First-principles data

With HSE06 + SOC, we obtain for holes in trigonal CeLi2P2 (space group No. 164) a highest power factor over relaxation time (300 K) of 24 ×10¹⁰ W/(m K² s), a highest power factor over relaxation time (600 K) of 70 ×10¹⁰ W/(m K² s) and a highest power factor over relaxation time (900 K) of 110 ×10¹⁰ W/(m K² s).
Calculations on hexagonal MoS4Se4W3 (space group No. 187) with r²SCAN+rVV10 and r²SCAN yield a largest shear thickness coupling k2 of 0.0 %, a largest clamped film e31f of 0.05 C/m² and a largest harvesting figure of 0.02 GPa.
With r²SCAN+rVV10, we obtain for amorphous Sb31Ge22Se47 (remark: a learned potential made the glass) a density of 5.15 g/cm³.
Calculations on Fr2Ba2(CO3)3 (space group I213) with DFT-r2SCAN yield a volume of 17.9 Å³/atom.
With r²SCAN+U, we obtain for FeRhF6 (space group R-3) an energy above hull of 22 meV/atom and a density of 4.68 g/cm³.
With r²SCAN+U+rVV10, we obtain for monoclinic I4InV (space group No. 12) a quadrupole coupling size (V) of 0.581 MHz and a highest NQR line (V) of 0.124 MHz.
With DFT-r2SCAN, we obtain for rhombohedral AuCa2IO2 (space group No. 166) an energy of formation of -2.14 eV/atom.
With DFT-r2SCAN, we obtain for tetragonal Fe5Te4 (space group No. 99) a shear modulus of 24 GPa and a Young's modulus of 59 GPa.
With r²SCAN+SOC, we obtain for Ga substituting for Sn (8-fold site) in tetragonal BaPtSn3 (space group No. 107) (1 in 15) (remark: doubtful: it includes the strain energy of another functional's geometry) a substitution energy of 0.08 eV.
With DFT-r2SCAN, we obtain for the (10-12) surface of hexagonal BaTiO3 (space group P63/mmc) a surface energy of 1.30 J/m2.
With r²SCAN+rVV10 shifted to the HSE06 gap, we obtain for C14H12ClNO2 (space group P-1) a refractive index at 589 nm (at 17° from b) of 1.61, a refractive index at 589 nm (along a) of 1.89 and a refractive index at 589 nm (at 27° from c) of 2.19.
With HSE06 + SOC, we obtain for holes in trigonal Al2Mg2S5 (space group No. 164) a Seebeck coefficient at 900 K (doping 1e+18 per cm³) of 734 μV/K, a Seebeck coefficient at 900 K (doping 1e+19 per cm³) of 536 μV/K, a Seebeck coefficient at 900 K (doping 1e+20 per cm³) of 338 μV/K and a Seebeck coefficient at 900 K (doping 1e+21 per cm³) of 142 μV/K.
With DFT-r2SCAN, we obtain for triclinic Li2Ag4P6O18·2H2O (space group No. 2) an energy above hull of 15 meV/atom, a cohesive energy of 4.61 eV/atom and a density of 3.67 g/cm³.
Calculations on orthorhombic CuScSeSnTe2 (space group No. 63) with DFT-r2SCAN yield a theoretical band gap of 0.91 eV.
With r²SCAN+rVV10, we obtain for FrIrCl6 (space group R-3m) a volume of 29.2 Å³/atom.
Calculations on AlB2-type B2Ti (space group No. 191) with BEEF-vdW yield an isotropic shear modulus of 259 GPa, an isotropic Young's modulus of 580 GPa, an isotropic Poisson's ratio of 0.122, an elastic constant C11 of 652 GPa, an elastic constant C12 of 67.9 GPa and an elastic constant C13 of 108 GPa. In experiments on B2Ti (P6/mmm), the shear modulus is 259 GPa (polycrystal, dynamic resonance), the Young's modulus is 570 GPa (ceramic, hot-pressed), the Poisson's ratio is 0.11 (ceramic, hot pressed), the C11 is 654.5 GPa (single crystal, 300 K, rectangular parallelepiped resonance), the C12 is 48.98 GPa (single crystal, 300 K) and the C13 is 93 GPa (single crystal, dynamic resonance).
Calculations on tetragonal Ba3Hf2O7 (space group No. 139) with DFT-r2SCAN yield a vibrational free energy (50 K) of 49 meV/atom, a vibrational free energy (100 K) of 46 meV/atom, a vibrational free energy (200 K) of 31 meV/atom, a vibrational free energy (298 K) of 8 meV/atom, a vibrational free energy (600 K) of -104 meV/atom and a vibrational free energy (1000 K) of -310 meV/atom.
Calculations on phenakite (Be2O4Si) with revTPSS yield a bulk modulus of 179 GPa. As measured, it has a bulk modulus of 201 GPa (high-pressure X-ray diffraction).
Calculations on trigonal NbTa4Zr (space group No. 164) with DFT-r2SCAN yield an electrons per atom (filled shells, Zr 4d) of 3.2, a band centre from the Fermi level (filled shells, Zr 4d) of -1.67 eV, an electrons per atom (filled shells, Ta 5d) of 4.0, a band centre from the Fermi level (filled shells, Ta 5d) of -1.59 eV, an electrons per atom (filled shells, Nb 4d) of 4.3 and a band centre from the Fermi level (filled shells, Nb 4d) of -1.60 eV.
With DFT-r2SCAN, we obtain for Ag6InGa (space group P4/mmm) a plasma frequency of 8.02 eV, a rms Fermi velocity of 12.3 ×10⁵ m/s and a resistivity times mean free path of 9.62 ×10⁻¹⁶ Ω m².
With HSE06+BSE, we obtain for CrVO4-type InO4V a binding energy of the lowest direct exciton of 1.066 eV, an energy of the lowest bright exciton of 3.786 eV and a refractive index at 589 nm with excitons of 2.099.
With r²SCAN+rVV10 with HSE06 band edges, we obtain for a H interstitial defect in triclinic NaP15 (space group No. 2) (in the growth that favours it most) a formation energy with Fermi level at valence band top (charge +1) of -0.08 eV, a formation energy with Fermi level at valence band top (charge 0) of 1.89 eV and a formation energy with Fermi level at valence band top (charge -1) of 2.87 eV.
Calculations on amorphous aluminum silicon oxynitride (Al0.75Si0.25O1.371N0.169) with r²SCAN with HSE06's shift (remark: a learned potential made the glass) yield a theoretical Tauc gap of 5.589 eV and a refractive index at 633 nm of 1.685.
With DFT-r2SCAN, we obtain for tetragonal Mn2PdPt (space group No. 139) a unscreened plasma energy of free electrons of 2.67 eV, a least unscreened plasma energy over polarisations of 2.52 eV, a sunlight absorbed by an opaque piece of 39 %, a daylight through a 10 nm film of 9 %, a width of hyperbolic range of 0.00 eV and a mean interband ε2 from 800 to 2500 nm of 20.